Simulation summary

1. MoNb₃ (space group Fm3̄m): r2SCAN electron-phonon coupling constant λ 0.838, electrons' mean free path at 300 K 4.925 nm [expt.: MoNb3 (alloy, Im-3m): electron–phonon coupling constant = 0.573 (by McMillan's formula, McMillan formula)]
2. TiLi₈O₆ (space group R3̄), (0001) surface: r2SCAN surface energy 0.56 J/m2
3. FeMgSi₂N₄ (space group Pc): HSE06 calculated band gap 3.51 eV
4. LaW2As5 (space group Pm): r²SCAN+rVV10 volume 20.9 Å³/atom
5. BaRuO4 (space group P21/c): r2SCAN lowest optical vibration at Γ 35 cm⁻¹
6. TaV2Ga2 (space group C2/m): r2SCAN unscreened plasma energy of free electrons 3.44 eV, least unscreened plasma energy over polarisations 2.75 eV, lowest plasmon 19.09 eV, sunlight absorbed by an opaque piece 43 %, daylight through a 10 nm film 20 %, width of hyperbolic range 0.00 eV
7. RhIr3Ge4 (space group Pm): r2SCAN interband ε2 (0.5 eV) 19, interband ε2 (0.75 eV) 13, interband ε2 (1 eV) 10, interband ε2 (1.25 eV) 11, interband ε2 (1.5 eV) 11, interband ε2 (2 eV) 16
8. Rb2CuAs (space group Cmcm): r2SCAN density 4.13 g/cm³, energy above competing phases -25 meV/atom, cohesive energy 2.48 eV/atom
9. Eu2IrH5 (space group I4mm): r2SCAN magnetisation 1.55 T
10. BiLiCs₂F₆ (space group Fm3̄m): r2SCAN electron effective mass 1.30 m_e
11. Pb₂ZnFeO₆ (space group R3): PBEsol volume 12.4 Å³/atom
12. C12H10MgO5S (space group C2/c), H vacancy, site 8f at 0.19 0.31 0.2, in equilibrium with the phases into which the crystal would decompose: r²SCAN+rVV10 with HSE06 band edges formation energy with Fermi level at valence band top (charge +1) 2.86 eV, formation energy with Fermi level at valence band top (charge 0) 2.32 eV, formation energy with Fermi level at valence band top (charge -1) 5.28 eV